Computed values

Formula & Symmetry & Case & Theory & Result & measured \\
\hline
Ca3Fe2(SeO3)6 & R-3c, #167 & - & HSE06 & calculated minimum direct band gap 3.40 eV & - \\
Sr2Si5N8 & Pmn2_1, #31 & using the r²SCAN-relaxed structure & DD-RSH-CAM with spin-orbit coupling & calculated minimum direct band gap 5.37 eV & optical gap 4.4 eV (approximate, reflection spectrum) \\
RbTl2AuO2 & Pnnm & - & r2SCAN+rVV10 & calculated minimum direct band gap 0.81 eV; calculated Eg (with SOC) 0.64 eV & - \\
Fr2PaOCl5 & I4mm, #107 & - & r2SCAN+rVV10 & calculated minimum direct band gap 3.67 eV; calculated Eg (with SOC) 3.38 eV; calculated lowest direct energy gap with spin–orbit effects 3.39 eV & - \\
Ag3Sn2Si3P6 & I-43m, #217 & - & HSE06 & calculated minimum direct band gap 0.56 eV & - \\
MgO & Fm-3m & - & vdW-DF3-opt2 & calculated minimum direct band gap 4.73 eV & band gap 7.5 eV (rocksalt, direct) \\
NiMnSe2 & P4/mmm & - & HSE06 & calculated minimum direct band gap 1.47 eV & - \\
BaCuTaS4 & P2_1/m, #11 & - & r2SCAN+rVV10 & calculated minimum direct band gap 1.84 eV; calculated Eg (with SOC) 1.47 eV & - \\
Cs3Ga3V4O16 & P-1, #2 & - & r2SCAN & calculated minimum direct band gap 3.25 eV & - \\
ZrBr4 & C2/c & - & HSE06 & calculated minimum direct band gap 3.71 eV; calculated Eg (with SOC) 3.58 eV & - \\
Rb2KTlF6 & C2/m, #12 & - & HSE06 & calculated minimum direct band gap 5.94 eV; calculated Eg (with SOC) 5.75 eV; calculated lowest direct energy gap with spin–orbit effects 5.92 eV & - \\
Ca11InP9 & Iba2, #45 & - & HSE06 & calculated minimum direct band gap 2.26 eV; calculated Eg (with SOC) 2.10 eV & - \\
EuCu2SiS4 & I-42m, #121 & - & HSE06 & calculated minimum direct band gap 2.20 eV & EuCu2SiS4 (P3121): band gap 2.36 eV \\
R-13B1 (CBrF3) & P2_1/c, #14 & - & HSE06 & calculated minimum direct band gap 6.52 eV; calculated Eg (with SOC) 6.42 eV & - \\
Rb2Mg(TeO3)2 & R-3m & - & HSE06 & calculated minimum direct band gap 5.17 eV; calculated Eg (with SOC) 5.12 eV; calculated lowest direct energy gap with spin–orbit effects 5.16 eV & - \\
Ba4PSe2Cl & P2/m & - & HSE06 & calculated minimum direct band gap 1.25 eV; calculated Eg (with SOC) 1.22 eV & - \\
Ag2InGaSe4 & I-4, #82 & - & HSE06+D3 & calculated minimum direct band gap 1.26 eV; ρ_calc 5.85 g/cm³; signed distance to the hull of all other phases (positive above) 1 meV per atom & AgGa0.5In0.5Se2 (alloy, I-42d): band gap 1.4 eV (optical transmission edge) \\
C12H10O2 & P-1, #2 & - & HSE06 & calculated minimum direct band gap 4.11 eV; calculated Eg (with SOC) 4.09 eV & - \\
NaGaCl2F2 & Cmcm, #63 & - & r2SCAN & calculated minimum direct band gap 4.75 eV & - \\
natalyite (NaVSi2O6) & - & - & HSE06 & calculated minimum direct band gap 3.37 eV & - \\
Cs2KCa2Br7 & I4/mmm & - & r2SCAN+rVV10 & calculated minimum direct band gap 5.07 eV & - \\
Ag14Mn2Te9 & P-1, #2 & - & HSE06 & calculated minimum direct band gap 0.67 eV & - \\
NaMgIrH4 & P2_1/m, #11 & - & r2SCAN & calculated minimum direct band gap 2.10 eV; calculated Eg (with SOC) 1.21 eV & - \\
Sr6Ir5O15 & R32, #155 & - & HSE06 & calculated minimum direct band gap 1.47 eV & - \\